* AlIrTiZn (F-43m): DFT (r2SCAN) powder d 149 pm/V, largest d with pump and harmonic polarised alike 203 pm/V, refractive index 4.956, Miller ratio 0.011 pm/V
* Gd3CuSnS7 (P63): r²SCAN and HSE06 static dielectric constant 15.1
* titanium disulfide (R-3m), negative charge carriers (e⁻): r²SCAN + SOC (remark: The undoped crystal's own electrons and holes change the coefficient by 10 μV/K or more up to 10¹⁹ per cm³ at 300 K, up to 10²⁰ at 600 K and up to 10²⁰ at 900 K, and the second set's often at heavier doping and lower temperature too. Those values, of which some even have their sign reversed, hang on the gap, and on giving electrons and holes the same relaxation time. r2SCAN usually makes a gap too narrow. HSE06 gives these bands a gap of 0.61 eV) highest power factor over relaxation time (300 K) 21 ×10¹⁰ W/(m K² s), highest power factor over relaxation time (600 K) 59 ×10¹⁰ W/(m K² s), highest power factor over relaxation time (900 K) 88 ×10¹⁰ W/(m K² s)
* beta-silicon carbide, (111) biaxial strain, ε = +0.5%: GFN1-xTB (tight binding) (remark: without LO-TO splitting) highest zone-center phonon 684 cm⁻¹; vs observed: unstrained SiC (3C (zinc blende), F-43m): highest zone-centre phonon 797.5 cm⁻¹ (292 K, FTIR reflectance)
* KNa3O5Tc (C2/m): hybrid DFT (HSE06) theoretical band gap 1.82 eV
* AgC4K3N4S4 (P2_1/c): DFT (r2SCAN) hole mass (along b) 14 m_e, hole mass (at 3° from c) 16 m_e
* AsCa4OSb (I4mm): r²SCAN shifted to the HSE06 gap theoretical onset above band gap 0.23 eV, onset of direct absorption at 10 per μm 2.68 eV, direct absorption at 589 nm 3.7 per μm, efficiency of an ideal solar cell 0.5 μm thick by direct absorption 18.7 %
* ordered Mg0.25Hg0.75Te (P-43m), Hg-on-Te antisite defect, at the chemical potential limit most favorable to the defect: r²SCAN+rVV10 with HSE06 band edges formation energy with Fermi level in mid gap 1.03 eV
* ClI2Li3 (Imm2): WC lowest optical phonon at the zone centre (negative if imaginary) 37.21 cm⁻¹
* AsCa2Rh3 (R-3m): TM volume 17.4 Å³ per atom
* Ga2GeO5 (Cmcm): DFT (r2SCAN) magnetic moment 0.00 μB per atom
* PtZn/c-BN(001): r²SCAN with HSE06 band edges (remark: this method failed its lab check) electron barrier 3.01 eV, hole barrier 2.77 eV
* Co2La2O5 (Pnma): r²SCAN+U electron density of states mass 0.92 m_e, effective density of conduction states at 300 K 2.2e+19 per cm³, distance to the next conduction band of its spin 0.07 eV, hole mass 4.9 m_e, hole density of states mass 6.7 m_e, effective density of valence states at 300 K 4.4e+20 per cm³
* Ba2O (P4/nmm), (101) surface, ending in Ba over O: r²SCAN+rVV10 surface energy 0.36 J/m²
* Ca6O8Sn (Fm-3m), negative charge carriers (e⁻): HSE06 + SOC Seebeck coefficient at 900 K (doping 1e+18 per cm³) -522 μV/K, Seebeck coefficient at 900 K (doping 1e+19 per cm³) -326 μV/K, Seebeck coefficient at 900 K (doping 1e+20 per cm³) -146 μV/K
* TbIr4B4 (P42/n), (110) surface, ending in IrB over IrB: DFT (r2SCAN) work function 5.40 eV
* CsI6MnSr (P1): r²SCAN+U+rVV10 electron mass (along a) 8.6 m_e
* CZn3Zr3 (Fd-3m), migration of the Zn interstitial, path: the easiest: r²SCAN on a learned potential's paths migration barrier 0.57 eV
* Rb2H2S (C2/c): DD-RSH-CAM theoretical band gap 5.64 eV
* MgV4O10 (P-1): r²SCAN+U energy above hull 20 meV/atom, density 3.54 g/cm³
* BaH6NaRh (F-43m): DFT (r2SCAN) electrons per atom (filled shells, Ba 5p) 6.0, band centre from the valence band top (filled shells, Ba 5p) -10.77 eV, electrons per atom (filled shells, Rh 4d) 8.4, band centre from the valence band top (filled shells, Rh 4d) -0.91 eV, electrons per atom (filled shells, H 1s) 1.3, band centre from the valence band top (filled shells, H 1s) -1.67 eV
* CeTiSbO6 (P312): r²SCAN+U magnetic moment 0.11 μB per atom
* AsTiZr (I4/mmm): DFT (r2SCAN) elastic constant (C11) 218 GPa, elastic constant (C12) 123 GPa, elastic constant (C13) 88.0 GPa, elastic constant (C33) 270 GPa, elastic constant (C44) 70.5 GPa, elastic constant (C66) 130 GPa
* Cmcm YSi(111) on Fm-3m PbTe(100): r²SCAN+rVV10 shortest distance across 2.82 Å
* CCuLiO3 (P2_1/c), Pm at the Cu position: DD-RSH-CAM (remark: 4f levels left out) transition level above valence band (+2/+1) 2.51 eV, transition level below conduction band (+2/+1) 3.03 eV, transition level above valence band (+1/0) 2.67 eV, transition level below conduction band (+1/0) 2.87 eV
* DyNiBi (F-43m): DFT (r2SCAN) (remark: without LO-TO splitting) highest zone-center phonon 166 cm⁻¹
* zinc phosphorus trisulfide (C2/m): r²SCAN+rVV10 elastic constant (C11) 128 GPa, elastic constant (C12) 40.8 GPa, elastic constant (C13) 7.1 GPa, elastic constant (C22) 129 GPa, elastic constant (C23) 5.8 GPa, elastic constant (C33) 36.1 GPa
* Ce2SnS5 (Pbam): DFT (r2SCAN) log moment slope with log volume 0.19, hydrostatic bulk modulus 72.9 GPa
* CN4Na4Si (C2/m): AM05 (remark: doubtful: it includes the strain energy of another functional's geometry) energy of mixing from Na2CN2 and Na2SiN2 in the C2/m structure 25.99 meV/atom
* C14H13ClHgN4O3 (Cc): r²SCAN+rVV10 electrons per atom (filled shells, N 2p) 2.8, band centre from the valence band top (filled shells, N 2p) -5.93 eV, electrons per atom (filled shells, H 1s) 0.7, band centre from the valence band top (filled shells, H 1s) -6.02 eV, electrons per atom (filled shells, Cl 3p) 5.5, band centre from the valence band top (filled shells, Cl 3p) -2.93 eV
* InO6WY (P4_2nm): DFT (r2SCAN) shear modulus 73.9 GPa, Young's modulus 195 GPa, Poisson ratio 0.32, density 6.90 g/cm³, hydrostatic bulk modulus 181 GPa, universal anisotropy index 1.7
* β-silver gallium oxide, holes: r²SCAN + SOC (remark: The undoped crystal's own electrons and holes change the coefficient by 10 μV/K or more up to 10¹⁹ per cm³ at 600 K and up to 10²⁰ at 900 K, and the second set's often at heavier doping and lower temperature too. Those values, of which some even have their sign reversed, hang on the gap, and on giving electrons and holes the same relaxation time. r2SCAN usually makes a gap too narrow. HSE06 gives these bands a gap of 1.78 eV; The holes are so heavy that they may hop rather than move in bands, which the calculation assumes) Seebeck coefficient at 900 K (doping 1e+18 per cm³) -308 μV/K, Seebeck coefficient at 900 K (doping 1e+19 per cm³) -289 μV/K, Seebeck coefficient at 900 K (doping 1e+20 per cm³) 357 μV/K, Seebeck coefficient at 900 K (doping 1e+21 per cm³) 285 μV/K